Computed values

CsInF3 (Fm-3m) by GGA-PBEsol → density 4.96 g/cm³, energy above competing phases 34 meV/atom
tetragonal AuCuRb2Br6 (I4/mmm, No. 139) by r2SCAN+rVV10 → quadrupole coupling size (Cu) 25.5 MHz, highest NQR line (Cu) 12.7 MHz
monoclinic PbO2 (C2/m, No. 12) by HSE06 hybrid DFT → volume 14.7 Å³ per atom; vs expt.: PbO2 (P42/mnm): volume = 13.88 Å³/atom (diffraction)
BaCaSiO4 (P21/m) by r2SCAN meta-GGA → energy above hull 50 meV/atom, cohesive energy 6.13 eV/atom, density 4.23 g/cm³
tetragonal NbTi4C4 (I4/m, No. 87) by r2SCAN meta-GGA → shear modulus 159 GPa, Young's modulus 385 GPa
monoclinic ZnBa2O2Br2 (C2/m, No. 12) by r2SCAN+D3(BJ)-ATM → formation energy -2.50 eV per atom
monoclinic C12H14Cl2N2Sn (P2_1/c, No. 14) by r2SCAN+rVV10 → bulk modulus 18 GPa
orthorhombic TiHfGe4 (Amm2, No. 38) by r2SCAN meta-GGA → volume 17.0 Å³ per atom
Sr3B2S6 (C2/c), Be on B's site, in the growth that favours it most by r2SCAN with HSE06 band edges → formation energy with Fermi level in mid gap 0.46 eV
orthorhombic RhMn3P2 (Pmc2_1, No. 26) by r2SCAN meta-GGA → nearest neighbours (Mn–P) 2.28 Å, nearest neighbours (Rh–P) 2.31 Å
tetragonal SnZn3Rh4 (P4/mmm, No. 123) by r2SCAN, harmonic → top of the phonon spectrum by r2SCAN 259 cm⁻¹, lowest phonon among the waves that double the cell (negative if imaginary) by r2SCAN 70 cm⁻¹, ratio of the lowest phonon gap's upper edge to its lower (1 if there is no gap) by r2SCAN 1, root-mean-square displacement of Zn along one axis at 0 K by r2SCAN 0.0403 Å, mean frequency of Zn's vibrations by r2SCAN 175 cm⁻¹, mean force constant of Zn by r2SCAN 126 N/m
monoclinic Nb2MoN3 (Cm, No. 8) by HISS → density of states within about 0.2 eV of the Fermi level 0.286 states/eV per atom
cubic PaCs2I6 (Fm-3m, No. 225) by r2SCAN+rVV10 → band centre from the valence band top (filled shells, I 5p) -2.72 eV
orthorhombic Sc2BeCeN4 (Cmcm, No. 63) by r2SCAN shifted to the HSE06 gap → calculated onset above band gap 0.90 eV, onset of direct absorption at 10 per μm 2.16 eV, direct absorption at 589 nm 8.0 per μm, efficiency of an ideal solar cell 0.5 μm thick by direct absorption 11.5 %
triclinic Ag3Co5 (P1, No. 1) by optPBE-vdW → density of states within about 0.4 eV of the Fermi level 1.118 states/eV per atom, spin polarisation near the Fermi level -72.55 %, largest spin moment on one atom 1.683 μB
Ni2FeGeO6 (P1) by r2SCAN+U → field gradient Vzz (Fe) 2.13 ×10²¹ V/m², field gradient's asymmetry (Fe) 0.37, field gradient Vzz (Ge) 4.36 ×10²¹ V/m², field gradient's asymmetry (Ge) 0.30, quadrupole coupling size (Ge) 20.7 MHz, highest NQR line (Ge) 3.42 MHz
SrAl3Ge3 (R-3) by r2SCAN meta-GGA (remark: metallic, and in good metals electrons carry most of the heat) → bulk over shear modulus 1.75, longitudinal sound speed 4.75 km/s, transverse sound speed 2.71 km/s, mean sound speed 3.01 km/s, Debye temperature 309 K, minimum lattice thermal conductivity 0.67 W/(m K)
monoclinic GaSr2GeN (P2_1/m, No. 11), calculated at 300 K by r2SCAN meta-GGA → median free path (heat carriers) 31 nm, median speed (heat carriers) 2.4 km/s, median lifetime (heat carriers) 12 ps
orthorhombic RbGe3As3 (Pnma, No. 62), N-on-As substitution, 4c site at fractional coordinates (0.12, 0.25, 0.42), growth optimized for forming this defect by r2SCAN+rVV10 with HSE06 band edges → formation energy with Fermi level in mid gap 1.74 eV
hexagonal BePo (P6_3mc, No. 186), temperature: 900, bands: hse06, carriers: electrons, doping: 19 by AMSET without the carriers' screening of phonons (r2SCAN's bands fitted to HSE06's, with spin-orbit coupling) → mobility of electrons at 900 K by AMSET 72 cm²/(V s), mobility of electrons at 900 K by AMSET along the second-best axis 69 cm²/(V s), share of polar phonons in the pure crystal's scattering of electrons at 900 K 67 %, rate at which polar phonons scatter electrons in the pure crystal at 900 K 42.1 per ps, mobility with 10¹⁹ electrons per cm³ at 900 K by AMSET 49 cm²/(V s), conductivity with 10¹⁹ electrons per cm³ at 900 K by AMSET 78 S/cm
triclinic Ca2B8O15H2 (P-1, No. 2) by r2SCAN meta-GGA → bulk modulus 62 GPa
HfNiRhIn (F-43m) by HISS → density of states within about 0.2 eV of the Fermi level 0.478 states/eV per atom, mean Fermi velocity 5.826 10⁵ m/s
rhombohedral Fe9ZrSc2 (R-3m, No. 166) by r2SCAN meta-GGA → resistivity times mean free path along worst axis 23.9 ×10⁻¹⁶ Ω m², spin polarisation of current 34 %
cubic AlGaYLa (F-43m, No. 216) by r2SCAN meta-GGA → mean Bader charge (La) 1.08 e, mean Bader charge (Y) 1.44 e, mean Bader charge (Ga) -1.27 e, mean Bader charge (Al) -1.25 e
orthorhombic AlGaMg14 (Amm2, No. 38) by r2SCAN meta-GGA → states at the Fermi level per eV per atom of its element (Ga 4s) 0.096, states at the Fermi level per eV per atom of its element (Ga 4p) 0.44, states at the Fermi level per eV per atom of its element (Al 3p) 0.43
orthorhombic AuY2Si3 (Fddd, No. 70) by r2SCAN meta-GGA → density 6.41 g/cm³, energy above competing phases -26 meV/atom, cohesive energy 5.12 eV/atom, states at Fermi level 0.33 per eV per atom
InPS3 (Immm) by DFT-LDA → formation energy -0.33 eV per atom
monoclinic SnCu2Tl2Br6 (C2/m, No. 12) by r2SCAN+rVV10 shifted to the HSE06 gap → refractive index at 589 nm (along c) 2.37, refractive index at 589 nm (along b) 2.37, refractive index at 589 nm (perpendicular to the bc plane) 2.51
Y2CoRu3 (R-3m), (10-11) surface, ending in half a plane of Ru over Y by r2SCAN meta-GGA → outer atoms move out from slab middle (Ru) -0.33 Å
trigonal GaInBaF6 (P3m1, No. 156), Si-on-Ga substitution by r2SCAN with HSE06 band edges → transition level above valence band (+1/0) 3.89 eV, transition level below conduction band (+1/0) 0.92 eV, transition level above valence band (0/-1) 4.00 eV, transition level below conduction band (0/-1) 0.81 eV
IrSiGe (Pmn21) by GAM → volume 16.3 Å³ per atom
Ga2SeS (Pmn21) by GGA-PBEsol (remark: doubtful: two programs disagree under PBEsol) → volume 23.7 Å³ per atom